Calculated properties

[PET-OMat-S (machine-learned potential)] In4N2PSb [P3m1, trigonal]: formation energy = 0.2 eV/atom
[vdW-DF3-opt2] SiAsS [Pnna, orthorhombic]: formation energy = -0.4 eV/atom
[r2SCAN+rVV10] CsTl2PaI8 [P2/m, monoclinic]: formation energy = -1.0 eV/atom
[PBEsol] Ti2ZnN [Cmcm, orthorhombic]: formation energy = -1.2 eV/atom
[r2SCAN+rVV10] ZrWS5 [Pmn21, orthorhombic]: formation energy = -1.2 eV/atom
[PBE0] LaNi12B6 [Cmc21]: formation energy = -0.3 eV/atom
[r2SCAN+rVV10] C13H12AgN3S2 [P-1, triclinic]: formation energy = 0.0 eV/atom
[r2SCAN+U] NiAlBO4 [Pnma, orthorhombic]: formation energy = -2.6 eV/atom
[PBEsol] HfZnAl2 [I4/mmm]: formation energy = -0.2 eV/atom
[r²SCAN] CuPdSbS3 [P212121, orthorhombic]: formation energy = -0.4 eV/atom
[PBEsol] Y2GaSn2 [Immm, orthorhombic]: formation energy = -0.7 eV/atom
[r²SCAN] SrLa3SbSe4 [Cm, monoclinic]: formation energy = -2.1 eV/atom
[mBEEF] HfZr3Ti3In [P-6m2, hexagonal], superlattice with 1/1 periodicity (remark: doubtful: it includes the strain energy of another functional's geometry): formation energy = 0.0 eV/atom
[N12] ZrRh2 [P63/mmc, hexagonal]: formation energy = -0.7 eV/atom
[HSE06] Pd2CuSn2 [P-3m1, trigonal]: formation energy = -0.5 eV/atom
[PBEsol] strontium monotelluride [P63/mmc, hexagonal]: formation energy = -1.7 eV/atom
[r2SCAN+U] BaV2O5 [Pmmn, orthorhombic]: formation energy = -2.8 eV/atom
[r²SCAN] Sc2NiRuGa2 [Pmma, orthorhombic], superlattice with 2/2 periodicity: formation energy = -0.6 eV/atom
[r2SCAN+U] ilmenite-type sodium manganese trichloride: formation energy = -1.8 eV/atom; vs experimental value: formation enthalpy -214.5 kcal/mol (298 K, solution calorimetry)
[r²SCAN] Au2PdAl [P4/mmm]: formation energy = -0.4 eV/atom
[r2SCAN+rVV10] BiRuO5 [P1, triclinic]: formation energy = -0.9 eV/atom
[r²SCAN] LiSr2CoN2 [P42/mnm, tetragonal]: formation energy = -0.7 eV/atom
[HSE06] AuCu2SiS4 [I-42m, tetragonal] (remark: doubtful: it includes the strain energy of another functional's geometry): formation energy = -0.4 eV/atom
[r²SCAN] Pb2SnZr3O9 [P4/mmm, tetragonal]: formation energy = -2.6 eV/atom
[r2SCAN+rVV10] C12H16N2O4S [C2, monoclinic]: formation energy = -0.3 eV/atom
[r²SCAN] LaZn2P2 [P-3m1, trigonal]: formation energy = -0.9 eV/atom
[r2SCAN+rVV10] MnMoSe4 [P-6m2]: formation energy = -0.6 eV/atom
[r²SCAN] NaMgP [P-6m2, hexagonal]: formation energy = -0.5 eV/atom
[r²SCAN] Cu3Mg2TaO6 [C2/m]: formation energy = -2.1 eV/atom
[r²SCAN] LaScNi10 [Pmmm, orthorhombic]: formation energy = -0.2 eV/atom
[r²SCAN] sodium yttrium oxide [R-3m, rhombohedral]: formation energy = -3.0 eV/atom
[BEEF-vdW, with its ensemble's spread] NbNi3 [Pmmn, orthorhombic]: formation energy = -0.3 eV/atom; vs experimental value: formation enthalpy -127.2 kJ/mol (powder, calorimetry)